Within HSE06 + SOC, positive charge carriers (holes) in monoclinic niobium dioxide (space group P2<sub>1</sub>/c, No. 14) is found to have a S (600 K, doping 1e+18 cm⁻³) of 741 uV/K, a S (600 K, doping 1e+19 cm⁻³) of 543 uV/K, a S (600 K, doping 1e+20 cm⁻³) of 347 uV/K and a S (600 K, doping 1e+21 cm⁻³) of 169 uV/K.
Within r2SCAN+rVV10 with HSE06 band edges, cubic Ge(100) on tetragonal RbN<sub>3</sub>(001) is found to have a valence band discontinuity ΔE<sub>v</sub> (positive if higher in Ge) of 3.23 eV and a conduction band discontinuity ΔE<sub>c</sub> (positive if higher in Ge) of -1.66 eV.
AgGaAl5 (space group P4/mmm) was studied in r²SCAN, where its Al 3p orbital occupancy per atom equals 2.1 and its barycentre of the filled part of the Al 3p band referenced to the Fermi energy equals -4.16 eV.
monoclinic BaCoTeO<sub>6</sub> (space group C2, No. 5) was studied in HSE, where its largest absolute integrated magnetization in any Co atomic sphere equals 0.96 μB.
Within r2SCAN+U and HSE06, cubic Be<sub>3</sub>Mn<sub>4</sub>Ge<sub>3</sub>O<sub>12</sub>S (space group P-43n, No. 218) is found to have a low-frequency dielectric constant of 7.
cubic BiCu<sub>3</sub>O<sub>4</sub> (space group Pm-3n, No. 223) was studied in r²SCAN, where its E<sub>form</sub> equals -0.8 eV/atom.
tetragonal Bi<sub>2</sub>MoO<sub>6</sub> (space group I-42m, No. 121) was studied in TM, where its calculated energy gap equals 2.8 eV. Experiment gives Bi2MoO6 (orthorhombic gamma (Aurivillius), Pca21) a band gap of 2.64 eV (powder, UV-visible diffuse reflectance).
Within r²SCAN, trigonal Zr<sub>3</sub>C<sub>2</sub> (space group P-3m1, No. 164) is found to have a magnetic moment per atom of 0.0 μB/atom.
Within r²SCAN, orthorhombic MgVO(AsO<sub>4</sub>) (space group P2<sub>1</sub>2<sub>1</sub>2<sub>1</sub>, No. 19) is found to have a constant-volume specific heat capacity at 298 K of 0.622 J/g·K.
CsRbAu2O4 (space group Amm2) was studied in GGA-PBEsol, where its low-frequency dielectric constant equals 7.
cubic ScNiCuZn (space group F-43m, No. 216) was studied in PET-OMat-S (machine-learned potential), where its wavenumber of the lowest-lying optical phonon at the Brillouin zone centre (negative if imaginary) equals 106.6 cm^-1.
Within r²SCAN, monoclinic MnRh<sub>2</sub>Pt<sub>3</sub> (space group C2/c, No. 15) is found to have an average volume per atom of 15 Å3/atom.
Within r²SCAN, tetragonal Cu<sub>2</sub>TiSb (space group P4/mmm, No. 123) is found to have an avg. Im ε<sub>inter</sub> for λ from 800 to 2500 nm of 21.
Within r²SCAN, cubic BaZn (space group Pm-3m, No. 221) is found to have an average Ba vibrational frequency ω<sub>av</sub> of 65 cm^-1 and an average Zn vibrational frequency ω<sub>av</sub> of 73 cm^-1.
Within r²SCAN, trigonal Tl<sub>3</sub>Zn<sub>2</sub>SnF<sub>9</sub> (space group P-3m1, No. 164) is found to have a minimum Zn–F interatomic distance of 2.01 Å, a minimum Sn–F interatomic distance of 2.36 Å and a minimum Tl–F interatomic distance of 2.90 Å.
monoclinic CsYCd<sub>2</sub>Br<sub>8</sub> (space group C2/m, No. 12) was studied in r2SCAN+rVV10, where its valence-band hole effective mass at an angle of 15° to the reciprocal axis a* equals 1.2 mₑ, its effective hole mass along a direction tilted 15° from the c axis equals 5.4 mₑ and its hole effective mass along b equals 11 mₑ.
Within PBEsol+DMFT, tetragonal Ni<sub>4</sub>In<sub>3</sub> (space group I4/mmm, No. 139) is found to have a largest screened d-shell local moment in the paramagnetic phase of 0.125 μB, a highest instantaneous on-site magnetic moment of the d electrons of 0.972 μB and a quasi-particle mass in units of the bare band mass of 1.523.
rhombohedral Mg<sub>4</sub>ZnSe<sub>5</sub> (space group R3m, No. 160) ([1-100] axis strained uniaxially by -1.5%) was studied in r²SCAN, where its calculated energy gap equals 2.5 eV.
Within r²SCAN, Sr2AlPaO6 (space group P21/c) is found to have a minimum Al–O interatomic distance of 1.93 Å, a minimum Pa–O interatomic distance of 2.17 Å and a minimum Sr–O interatomic distance of 2.57 Å.
Within r²SCAN, orthorhombic BeGeAsP (space group I2<sub>1</sub>2<sub>1</sub>2<sub>1</sub>, No. 24) (remark: signs depend on the cell's orientation) is found to have a lattice contribution to the linear electro-optic coefficient r<sub>63</sub> of -0.22 pm/V, a lattice contribution to the linear electro-optic coefficient r<sub>41</sub> of -0.31 pm/V and a lattice contribution to the linear electro-optic coefficient r<sub>52</sub> of -0.39 pm/V.
Within r²SCAN, tetragonal Ba<sub>2</sub>MgAgAu (space group P4/nmm, No. 129) is found to have a shear modulus of elasticity of 11.0 GPa, a modulus of elasticity in tension of 28.7 GPa, a Poisson's ratio (μ) of 0.31, a density ρ of 5.76 g cm⁻³, a bulk modulus under hydrostatic loading of 24.6 GPa and a universal elastic anisotropy (A<sub>U</sub>) of 0.15.
monoclinic CsH<sub>2</sub>BrF<sub>8</sub> (space group C2/m, No. 12) was studied in r²SCAN, where its average volume per atom equals 17 Å3/atom.
tetragonal Ba<sub>2</sub>CuGe<sub>2</sub>O<sub>7</sub> (space group P-42<sub>1</sub>m, No. 113) was studied in r²SCAN, where its highest lattice vibrational frequency equals 828 cm^-1, its frequency of the highest longitudinal optical (LO) mode at the Γ point equals 828 cm^-1, its mean vibrational frequency equals 324 cm^-1, its Debye temperature from the mean phonon frequency equals 621 K, its max. phononic bandgap width equals 183 cm^-1 and its zero-point energy (ZPE) equals 60.2 meV per atom.
Within r²SCAN, La4Ga3 (space group R-3) is found to have a B<sub>0</sub> of 42 GPa.
trigonal Bi<sub>2</sub>SbTe<sub>3</sub> (space group P-3m1, No. 164) was studied in r2SCAN+rVV10, where its shear modulus of elasticity equals 20 GPa and its modulus of elasticity in tension equals 50 GPa.
Within r²SCAN, Ca2(Se2O5)(SeO3) (space group P-1) is found to have an electron polaron coupling constant α of 5.59, a hole–LO-phonon Fröhlich coupling α<sub>h</sub> of 8.19 and a ⟨ħω_LO⟩ of 51 meV.
Within HSE06 + SOC, electron carriers in orthorhombic indium(I) tetrafluoroborate (space group Pnma, No. 62) is found to have a max. power factor/τ (T = 300 K) of 7.5 ×10¹⁰ W/(m K² s), a max. power factor/τ (T = 600 K) of 24 ×10¹⁰ W/(m K² s) and a max. power factor/τ (T = 900 K) of 39 ×10¹⁰ W/(m K² s).
Within r²SCAN, Ga3B4P7 (space group I-4m2) (-3% biaxial strain in the (100) plane) is found to have an energy difference ΔE with respect to the unstrained lattice of 27.13 meV per atom and an average in-plane stress (tensile positive) of -9.924 GPa.
Within r²SCAN, PaNpO6 (space group I4/mmm) is found to have an electric field gradient V<sub>zz</sub> at Pa of -10.8 ×10²¹ V/m², an EFG asymmetry parameter η at the Pa site of 0.00, an electric field gradient V<sub>zz</sub> at Np of -49.9 ×10²¹ V/m² and an EFG asymmetry parameter η at the Np site of 0.00.
orthorhombic TaNbRu<sub>3</sub> (space group Cmcm, No. 63) was studied in GGA-PBEsol, where its E<sub>form</sub> equals -0.2 eV/atom.
LaY3S6 (space group P21/m) was studied in r²SCAN, where its percent change in lattice parameter a per 1% change in volume equals 0.37, its relative change in lattice constant b (%) for a volume expansion of 1% equals 0.35 and its % change in c per 1% change in cell volume equals 0.26.
Holes in La4N2S3 (space group C2/m) was studied in HSE06 + SOC, where its S (300 K, doping 1e+18 cm⁻³) equals 566 uV/K, its S (300 K, doping 1e+19 cm⁻³) equals 370 uV/K, its S (300 K, doping 1e+20 cm⁻³) equals 187 uV/K and its S (300 K, doping 1e+21 cm⁻³) equals 71 uV/K.